Values from experiment

When ErS (NaCl type, Fm-3m, 8 atoms per cell) is measured, the unit cell volume is 159.6 Å³, or 19.95 Å³ per atom. When Al (fcc, Fm-3m, 4 atoms per cell) is measured, the unit cell volume is 66.41 Å³, or 16.60 Å³ per atom.